Task: estimate the r²SCAN with HSE06 band edges result for a barium vacancy defect in stillwellite-type BaBPO₅.
Answer: unpaired electrons (charge -1) 1 and unpaired electrons (charge -2) 0.00

Q: What does DFT (r2SCAN) give for Y₂Ba₂S₅ [P2₁/m]?
A: The theoretical least direct gap is 1.63 eV.

Task: estimate the hybrid DFT (HSE06) result for CsMnTe2 [C2/m].
Answer: theoretical least direct gap 0.95 eV and theoretical band gap with spin-orbit coupling 0.25 eV

Task: estimate the DFT (r2SCAN) result for MnV2Se2S2 [C2/m].
Answer: net moment 0.14 μB/atom

Q: What does DFT (r2SCAN) give for tetragonal Na3PS4 [P-421c]?
A: The electronic permittivity is 3.86, the ionic permittivity is 5.73, the refractive index is 1.96, the birefringence is 0.012, the reflectance below the gap is 0.106 and the electronic polarisability is 19.9 Å³ per formula unit.

Q: What does r²SCAN with HSE06 band edges give for fluorine substituting for oxygen in AgBaP₃O₉ [P2₁2₁2₁] (site 4a at 0.12 0.8 0.89, in the growth that favours it most)?
A: The formation energy with Fermi level at valence band top (charge +1) is -0.67 eV, the formation energy with Fermi level at valence band top (charge 0) is 2.84 eV and the formation energy with Fermi level at valence band top (charge -1) is 4.64 eV.

Task: estimate the DFT (r2SCAN) result for CdRbAsO₄ [P2₁/m].
Answer: hole mass (at 3° from a) 6.6 m_e, hole mass (along b) 10 m_e and hole mass (at 3° from the normal to the ab plane) 36 m_e

Q: What does HSE06 + SOC give for the interface of In₀.₇₅Ga₀.₂₅As₀.₇₅Sb₀.₂₅ with AlGaSb (Al content 12.5%) on Al₀.₁₂₅Ga₀.₈₇₅Sb(110)?
A: The electron barrier from the first layer into the second is 0.935 eV, the hole barrier from the first layer into the second is -0.309 eV, the theoretical first layer's gap is 0.086 eV and the theoretical second layer's gap is 0.711 eV.

Task: estimate the r²SCAN+rVV10 shifted to the HSE06 gap result for C₃H₁₀Mn₂N₂Se₂ [Cmc2₁].
Answer: refractive index at long wavelengths 1.91, electronic permittivity 3.64, refractive index at 589 nm 1.97, birefringence at long wavelengths 0.064, birefringence at 589 nm 0.079 and Abbe number 20

Task: estimate the DFT (LDA) result for the (010) surface of SnAg₂Se₂Te [Cmc2₁] (11.3 Å film).
Answer: surface electron affinity 4.86 eV

Task: estimate the DFT (r2SCAN) result for Ti3O2 [R-3c] (remark: metallic, and in good metals electrons carry most of the heat).
Answer: electronic thermal conductivity by Wiedemann Franz at 300 K 10 W/(m K), bulk over shear modulus 1.80, longitudinal sound speed 8.46 km/s, transverse sound speed 4.78 km/s, mean sound speed 5.32 km/s, Debye temperature 710 K and minimum lattice thermal conductivity 2.0 W/(m K)

Q: What does r²SCAN+rVV10 give for ordered LaTe₀.₂₅Se₀.₂₅S₀.₅ [P2/m]?
A: The bulk modulus is 75 GPa.

Q: What does r²SCAN+rVV10 with HSE06 band edges give for Se vacancy in Cd3Se2S [Cc] (site 4a at 0.38 0.08 0.13)?
A: The transition level above valence band (+2/0) is 0.99 eV and the transition level below conduction band (+2/0) is 0.70 eV.

Task: estimate the rSCAN result for ordered Cd₀.₇₅Hg₀.₂₅SbAs₀.₇₅P₀.₂₅ [R3m].
Answer: density of states within about 0.4 eV of the Fermi level 0.372 states/eV per atom

Task: estimate the DFT (r2SCAN) result for NpPbLi₂Se₄ [P2/m].
Answer: distance to the next valence band of its spin 0.02 eV

Task: estimate the DFT (r2SCAN) result for Bi₂In₈Au [C2/m].
Answer: absorption of a small sphere in water (400 to 700 nm) 9.7 μm²/μm³ and absorption of a small sphere in water (700 to 1350 nm) 2.3 μm²/μm³

Q: What does r²SCAN with HSE06 band edges give for N on Se's site in Sc2Se3 [Fddd] (site 16e at 0.37 0.12 0.12, in the growth that favours it most)?
A: The formation energy with Fermi level at valence band top (charge +1) is 2.75 eV, the formation energy with Fermi level at valence band top (charge 0) is 2.19 eV and the formation energy with Fermi level at valence band top (charge -1) is 2.20 eV.

Task: estimate the PET-OMat-S (machine-learned potential) result for Ti6In2P [P-62m].
Answer: lowest optical phonon at the zone centre (negative if imaginary) 104.3 cm⁻¹

Q: What does DFT (PBEsol) give for the (001) surface of PdSe2 [Pa-3] (12.5 Å film)?
A: The work function is 4.86 eV.
Experimentally, PdSe2 (puckered pentagonal layered, Pbca) has a work function of 4.88 eV (film, 20 layers, Kelvin probe force microscopy).

Q: What does DFT (r2SCAN) give for CoMgCa₂S₄ [Pmm2] (remark: doubtful: the reference from which the result counts may be unsound)?
A: The energy of mixing from CaMgS2 and CaCoS2 in the Pmmn structure is 14.82 meV/atom.

Q: What does DFT (r2SCAN) give for Cu₆Nd₂Ba₄O₁₃ [Fmmm]?
A: The bulk modulus is 109 GPa.

Q: What does DFT (r2SCAN) give for SrLiN [P4₂/mmc] (at 600 K)?
A: The lattice thermal conductivity is 5.7 W/(m K), the isotopically pure lattice thermal conductivity is 5.8 W/(m K), the lattice thermal conductivity in 100 nm grains is 4.8 W/(m K), the lattice thermal diffusivity is 2.6 mm²/s, the isochoric heat capacity is 2.19 MJ/(m³ K) and the heat capacity weighted anharmonic linewidth percent of frequency is 4.4.

Q: What does hybrid DFT (HSE06) give for In₂Ca₃Br₈ [C2/m]?
A: The theoretical least direct gap is 4.24 eV and the theoretical band gap with spin-orbit coupling is 4.17 eV.

Q: What does hybrid DFT (HSE06) give for a film with its surfaces parallel to the (110) planes of Au₄Si (about 8 Å thick, with Cu for the outermost Au)?
A: The theoretical band gap is 0.29 eV.

Task: estimate the r²SCAN + SOC result for CuBiP₂Se₆ [R-3] (remark: The undoped crystal's own electrons and holes change the coefficient by 10 μV/K or more up to 10¹⁸ per cm³ at 900 K, and the second set's often at heavier doping and lower temperature too. Those values hang on the gap, and on giving electrons and holes the same relaxation time. r2SCAN usually makes a gap too narrow).
Answer: undoped Seebeck coefficient (900 K) -275 μV/K

Q: What does DFT (PBE) give for IrSb₃ [Im-3]?
A: The lattice constant a is 9.394 Å.
Measurements on it find a = 9.253 Å.

Q: What does DFT (r2SCAN) give for L12 Pt3Pb [Pm-3m]?
A: The mean Bader basin volume (Pt) is 17.6 Å³ and the mean Bader basin volume (Pb) is 15.8 Å³.

Q: What does r²SCAN+rVV10 give for VCu₂KBr₈ [P-1]?
A: The quadrupole coupling size (Cu) is 37.0 MHz, the highest NQR line (Cu) is 19.1 MHz, the field gradient Vzz (V) is 5.28 ×10²¹ V/m², the field gradient's asymmetry (V) is 0.42, the quadrupole coupling size (V) is 6.64 MHz and the highest NQR line (V) is 1.40 MHz.

Task: estimate the r²SCAN+U result for CrSrNaF₆ [P2₁/c] (remark: without LO-TO splitting).
Answer: top optical phonon 624 cm-1

Task: estimate the r²SCAN+rVV10 with HSE06 band edges result for orthorhombic barium titanate (100) deposited on cubic ScAuSn(100).
Answer: valence offset (film less substrate) -3.59 eV and conduction offset (film less substrate) -0.23 eV

Q: What does OFR2 give for FePt2Ga [I4/mmm] (+2% uniaxial strain along [001], other dimensions held)?
A: The net moment is 0.84 μB/atom.

Task: estimate the r²SCAN+U result for CoMgBiO₅ [P2₁/c].
Answer: net moment 0.00 μB/atom